Computed values

Compound  Symmetry  Case  Method  Remark  Result  experiment
CdGa4As4Se  No. 160  N(Se) defect, at the chemical potential limit most favorable to the defect  r2SCAN with HSE06 band edges  -  defect formation energy at mid-gap 1.43 eV  -
protoenstatite (magnesium metasilicate)  -  -  r2SCAN  -  average vibrational frequency of the magnesium atoms 323 1/cm; average vibrational frequency of the silicon atoms 596 1/cm; average vibrational frequency of the oxygen atoms 520 1/cm  -
TiTa2Mo(011)  No. 71  -  r2SCAN  -  surface formation energy 2.54 J m⁻²  -
aluminum nitride  -  Ca(Al)–Y(Al) center  HSE06  -  trap level Et − Ev (+/0) 0.54 eV; donor ionization energy (+/0) 5.06 eV; acceptor ionization energy (0/-) 1.08 eV; trap depth Ec − Et (0/-) 4.52 eV  -
MgAg7Zn4  No. 2  -  r2SCAN  -  Bader partial charge averaged over Mg sites 1.57 e; Bader partial charge averaged over Ag sites -0.35 e; Bader partial charge averaged over Zn sites 0.22 e  -
ilmenite-type magnesium metagermanate  -  -0.5% strain applied along the [1-100] axis  HSE06  -  volume per atom 9.6 Å3/atom  unstrained MgGeO3 (R-3): volume 9.67 Å³/atom (diffraction)
C14 Laves phase KAg2  -  -  r2SCAN  -  calculated electronic band gap 0.00 eV  -
Sc4In2O9  No. 165  -  r2SCANh, of the electrons alone, at long wavelengths  -  double refraction 0.059; refractive index 2.026  -
lithium hexafluorophosphate  No. 148  free carriers (electrons)  HSE06+SOC  -  thermoelectric power (TEP) at 600 K with doping of 1e+18 per cubic centimetre -546 μV K⁻¹; thermoelectric power (TEP) at 600 K with doping of 1e+19 per cubic centimetre -349 μV K⁻¹; thermoelectric power (TEP) at 600 K with doping of 1e+20 per cubic centimetre -165 μV K⁻¹; thermoelectric power (TEP) at 600 K with doping of 1e+21 per cubic centimetre -46 μV K⁻¹  -
Sr3CrN4  No. 62  -  r2SCAN  -  per-atom electron population of the occupied Cr(3d) states 4.2; centroid of the occupied Cr 3d PDOS (E_VBM = 0) -3.18 eV; per-atom electron population of the occupied N(2p) states 4.4; centroid of the occupied N 2p PDOS (E_VBM = 0) -1.90 eV  -
AgScSe2 (10-12)/Sr2Ge (010) stack  -  -  r2SCAN+rVV10 with HSE06 band edges  -  valence band lineup (AgScSe2 measured from Sr2Ge) -0.78 eV; conduction band lineup (AgScSe2 measured from Sr2Ge) -0.21 eV  -
B2PSb  No. 160  -  DD-r2SCANH  -  calculated minimum vertical band gap 1.740 eV  -
Sc4Mg5Pd2  No. 10  -  r2SCAN  -  elastic stiffness constant C44 28.9 GPa; elastic stiffness constant C55 26.2 GPa; elastic stiffness constant C66 11.3 GPa; elastic stiffness constant C15 -3.9 GPa; elastic stiffness constant C25 5.1 GPa; elastic stiffness constant C35 6.1 GPa  -
SrAu3Ga2  P6/mmm  -  HSE06  -  calculated electronic band gap 0.00 eV  -
CsAuTe2Se  C2/c  -  LDA  doubtful: it includes the strain energy of another functional's geometry  excess enthalpy over a mechanical mixture of C2/c CsAuSe3 and C2/c CsAuTe3 10.63 meV atom⁻¹  -
C26H22MnN12  P-1  -  r2SCAN+rVV10  -  per-atom electron population of the occupied Mn(3d) states 5.2; centroid of the occupied Mn 3d PDOS (E_VBM = 0) -2.00 eV; per-atom electron population of the occupied C(2p) states 2.6; centroid of the occupied C 2p PDOS (E_VBM = 0) -6.25 eV; per-atom electron population of the occupied N(2p) states 3.2; centroid of the occupied N 2p PDOS (E_VBM = 0) -5.51 eV  -
Mg2SO  No. 65  [010]–[100] shear strain: +3.6%  r2SCAN  -  static dielectric constant ε0 6.5  -
ScHf2NbC4  P2/m  -  r2SCAN  -  unscreened Drude plasma energy 3.44 eV; minimum unscreened plasma energy over polarizations 3.35 eV; lowest plasmon energy 21.49 eV; solar absorptance at zero transmittance 51 %; T_vis of a 10 nm film 30 %; hyperbolic bandwidth 0.00 eV  -
AcAsO  No. 17  -  HSE06  -  calculated minimum direct band gap 1.09 eV  -
Cs2Rb4Zn2O5  C2/m  -  r2SCAN  -  E_above_hull 0.0 meV atom⁻¹; cohesive energy 3.03 eV/atom; volumetric mass density 4.55 g/cm^3  -
MnRuAs  No. 189  -  r2SCAN  -  ρλ product along the least favorable axis 57.3 ×10⁻¹⁶ Ω m²; transport spin polarisation -45 %  -
barium selenide  No. 160  -  HSE06  -  calculated electronic band gap 2.87 eV  BaSe (Fm-3m): band gap 3.7 eV
CaLaRhPd  Amm2  -  r2SCAN  -  EFG Vzz (Ca) 1.07 ×10²¹ V/m²; Ca-site field-gradient asymmetry parameter 0.81; Ca quadrupolar coupling magnitude 1.06 MHz; highest ν_NQR(Ca) 0.211 MHz; EFG Vzz (La) 2.00 ×10²¹ V/m²; La-site field-gradient asymmetry parameter 0.16  -
HfC on a SiGe (100) substrate  -  -  r2SCAN  -  interfacial energy per unit area (γ_int) 1.43 J m⁻²  -